DFT results

Crystal	Symmetry	Case	Functional	Remark	Result	observed
IrZnB	P21/m	-	r2SCAN	-	spectral reflectance R(λ) at 450 nm 43 %; spectral reflectance R(λ) at 550 nm 49 %; spectral reflectance R(λ) at 633 nm 49 %; spectral reflectance R(λ) at 650 nm 49 %	-
Ru₃Mo₂C₂N₃	R3m, #160	external pressure of 16 GPa	PBEsol	-	V/N 9.4 A^3/atom	-
(11-20)-oriented La₃AgGeS₇ surface	P6₃, #173	top layer La, then S, from the bulk band edges	r2SCAN	-	valence band maximum below the vacuum level 4.45 eV	-
La₂Rh₄NiPdB₂	I4/mmm, #139	-	r2SCAN	-	lattice parameter along the a axis 6.034 Å; cell parameter along the c axis 8.400 Å; calculated density 9.514 g/cm³; average distance from each atom to its closest neighbor 2.274 Å	-
K2Pb3Cl8	C2/m	-	r2SCAN+rVV10	-	calculated SOC-corrected minimum direct gap 3.42 eV	-
PdSn	Pnma	-	r2SCAN	-	V/N 19.5 A^3/atom	volume 18.74 Å³/atom (diffraction)
Cu₂ZrTe₃	C2/m, #12	-	r2SCAN+rVV10	-	calculated density 6.70 g/cm³; E_hull (compound itself excluded from the hull) -35 meV per atom; cohesive energy 4.22 eV/atom; density of states at the Fermi level 0.02 per eV per atom	-
Ba₂CaSi₂O₆	R-3m, #166	-	r2SCAN	-	abs(CQ) for O 1.03 MHz; highest ν_NQR(O) 0.298 MHz	-
Ag2TeS3	Cc	-	r2SCAN	-	lowest optical phonon frequency at Γ (imaginary shown as negative) 32.02 cm^-1; average high-frequency dielectric constant 7.886; isotropically averaged refractive index n(λ → ∞) 2.808	-
V₂O₃	P1, #1	-	HSE06	-	calculated lowest direct bandgap 2.54 eV	V2O3 (monoclinic, C2/c): optical gap 0.66 eV (low-temperature insulating phase)
LaMg₄Ga₂	P4₂/mnm, #136	-	r2SCAN	-	V/N 22.8 A^3/atom	-
Cs₃AcBi₂Se₆	C2/m, #12	-	r2SCAN+rVV10	-	hole band mass in a direction inclined at 11° to [100] 1.3 m0; b-axis hole effective mass 1.8 m0; effective hole mass along a direction tilted 11° from the normal to the a–b plane 6.0 m0	-
SnO	Pmn2₁, #31	electron transport	r2SCAN + spin-orbit coupling	-	peak thermoelectric power factor per relaxation time at 300 K 8.9 ×10¹⁰ W/(m K² s); peak thermoelectric power factor per relaxation time at 600 K 30 ×10¹⁰ W/(m K² s); peak thermoelectric power factor per relaxation time at 900 K 60 ×10¹⁰ W/(m K² s)	-
Rb2TlNi2F7	I4/mmm	-	HSE06	-	max. abs. magnetic moment per Ni atom (within atomic spheres) 1.75 μB	-
hexagonal ScAl₃C₃(0001)/hexagonal ZnO(0001)A junction	-	-	r2SCAN+rVV10 with HSE06 band edges	-	valence band lineup (ScAl₃C₃ measured from ZnO) 2.42 eV; conduction band lineup (ScAl₃C₃ measured from ZnO) 0.63 eV	-
Ti₂FeRu	Fm-3m, #225	-	r2SCAN	-	ε2 at 3 eV excluding the intraband (Drude) term 28; ε2 at 5 eV excluding the intraband (Drude) term 12	-
Pt₁₃B₂	P-1, #2	-	r2SCAN	-	shear modulus G 61 GPa; modulus of elasticity 170 GPa	-
(001)-oriented CaP₄ surface	P2₁/c, #14	top layer a half layer of Ca, then P, from the bulk band edges	HSE06	-	valence band maximum below the vacuum level 3.83 eV	-
C₈H₁₇N₅O₅Zn	C2, #5	-	r2SCAN+rVV10	-	electron effective mass mn* (density of states) 13 m0; effective conduction band density of states (300 K) 1.1e+21 cm⁻³; energy difference between the first and second conduction bands 0.03 eV; hole effective mass mh* 6.7 m0; hole density-of-states effective mass 7.3 m0; Nv at 300 K 5e+20 cm⁻³	-
Cr3Ni3C2N2	Cm	-	BEEF-vdW	doubtful	enthalpy of formation 0.08 eV/atom	-
C₂₀H₂₀S₂	P-1, #2	-	HSE06	-	calculated band-gap energy 3.37 eV	-
As₂S₅	Fdd2, #43	Cl at the S position (Cl_{S}) (next to 2 As), substitution level 1/30	PBEsol	-	substitutional energy 0.29 eV	-
MgTi	P4/nmm	-	r2SCAN	-	spectral reflectance R(λ) at 450 nm 65 %; spectral reflectance R(λ) at 550 nm 68 %; spectral reflectance R(λ) at 633 nm 62 %; spectral reflectance R(λ) at 650 nm 61 %	-
FeCo₇	P4/mmm, #123	-	r2SCAN	-	ε2 at 3 eV excluding the intraband (Drude) term 16; ε2 at 5 eV excluding the intraband (Drude) term 4.3	-